DFT results

In experiments on Sn (grey tin, Fd-3m), the formation enthalpy is -2.09 kJ/mol (298 K, relative to white tin). At the PBE level, simple hexagonal elemental tin (no spin) shows a heat of formation of 0.04 eV/atom. As measured, Cu2FeGeS4 (I-42m) has an ordered moment of 3.5 μB (for Fe, give or take 0.3, at 4.2 K, by neutron diffraction, on a powder). At the PBE level, stannite-type Cu2FeGeS4 shows a maximum local moment m_max of 2.97 Bohr magnetons, a magnetization of 0.00 T and a lowest energy among non-FM spin configurations, referenced to FM of -30 meV per magnetic atom. At the r²SCAN level, OsAsP (P2/m) shows a volume per atom of 15.9 Å³ per atom. At the r²SCAN level, Zr3Os (I-42m) shows a ρ_calc of 9.26 g/cm³, a decomposition energy ΔEd (compound minus competing phases) of 16 meV atom⁻¹, an E_coh per atom of 6.59 eV/atom and a total DOS at the Fermi energy of 1.20 per eV per atom. Measurements on VFeSb (half-Heusler, F-43m) at ambient pressure find a thermal conductivity of 13 W/(m K) (298 K). According to PBEsol, cubic VFeSb (at 8 GPa) has a lowest Γ-point phonon frequency excluding acoustic modes (imaginary reported as negative) of 242.6 cm⁻¹, an average lattice thermal conductivity at room temperature of 30.65 W/(m·K) and an isotopically pure lattice thermal conductivity κ_pure at room temperature, averaged over x, y and z of 31.09 W/(m·K). According to PET-OMAD-S (machine-learned potential), Al2PAs (P-4m2) has a heat of formation of -0.49 eV/atom. At the rSCAN level, Heusler TaNi2Ga shows a DOS within ~0.2 eV of EF of 0.506 states/eV per atom and an avg. Fermi velocity vF of 3.960 10⁵ m/s. At the r²SCAN level, NaTbSiO4 (Pnma) shows a ρ_calc of 4.91 g/cm³ and a decomposition energy ΔEd (compound minus competing phases) of -29 meV atom⁻¹. According to r²SCAN, NaCa4(BO3)3 (Ama2) has a net magnetization of 0.00 μB per atom. According to r²SCAN, HoPd2Ge2 (P4/nmm) has a ρ_calc of 9.58 g/cm³, a decomposition energy ΔEd (compound minus competing phases) of 35 meV atom⁻¹ and a total DOS at the Fermi energy of 0.50 per eV per atom. Measurements on bulk ZnSe0.5Te0.5 (alloy, F-43m) find a band gap of 2.12 eV. According to LDA, the (11-20) ordered ZnSe0.5Te0.5 surface (P3m1) (10.3 Å film) has a theoretical VBM–CBM gap of 1.60 eV. According to r²SCAN, of the electrons alone, KSbSe2 (C2/c) has a Δn of 0.870 and a refraction index of 2.499. According to r²SCAN, NiSeS (Pmn21) has a net magnetization of 0.00 μB per atom. At the r²SCAN+rVV10 level, AcPbBi2 (P4/mmm) shows a theoretical VBM–CBM gap of 0.00 eV. At the r²SCAN level, CePdSi3 (I4mm) shows a ρ_calc of 6.12 g/cm³, a decomposition energy ΔEd (compound minus competing phases) of 16 meV atom⁻¹, an E_coh per atom of 5.10 eV/atom and a total DOS at the Fermi energy of 0.42 per eV per atom. At the PET-OMAD-S (machine-learned potential) level, CdHgSe2 (P3m1) shows a volume per atom of 28.5 Å³ per atom. At the rev-vdW-DF2 level, Zr2CBr2 (R-3m) shows an interlayer sliding barrier of 1.19 meV Å⁻² and an interlayer slip barrier (harder-to-shear interface if there are two) of 1.19 meV Å⁻². According to DD-RSH-CAM with spin-orbit coupling, cubic sodium tetraselenoantimonate has a theoretical smallest vertical gap relative to the band gap Eg, both from DD-RSH-CAM of 0.00 eV. At the r²SCAN level, CaAuF7 (P-1) shows a ρ_calc of 5.11 g/cm³, a decomposition energy ΔEd (compound minus competing phases) of -30 meV atom⁻¹ and an E_coh per atom of 3.40 eV/atom. According to r²SCAN with spin-orbit coupling, CdBeGeSe4 (I-4) has a r²SCAN valence-band split-off gap Δso of 0.392 eV, a spin splitting at the top of the valence band with the r2SCAN meta-GGA of 18 meV, an αR (VBM, r2SCAN) of 0.29 eV Å, a single-axis spin fraction at the valence band edge in r²SCAN of 50 % and a CBM spin splitting (r2SCAN) of 0.000 meV. According to LDA, a sheet of WMoS4 (Pmmn) (2 layers) has a surface electron affinity of 4.17 eV. At the PBE level, LaIrGe (P213) shows a ρ_calc of 9.59 g/cm³, a decomposition energy ΔEd (compound minus competing phases) of 8 meV atom⁻¹, an E_coh per atom of 5.92 eV/atom and a total DOS at the Fermi energy of 0.30 per eV per atom. According to r²SCAN+U, Li13Co6RuO20 (P2) has a maximum local moment m_max of 1.12 Bohr magnetons, a magnetization of 0.11 T, an unsigned degree of spin polarisation at EF of 39 % and a lowest energy among non-FM spin configurations, referenced to FM of -196 meV per magnetic atom. At the r²SCAN with the coupling to phonons level, Li5CuSi2 (P-4m2) shows a γ (r2SCAN) of 6.99 mJ/(mol K²).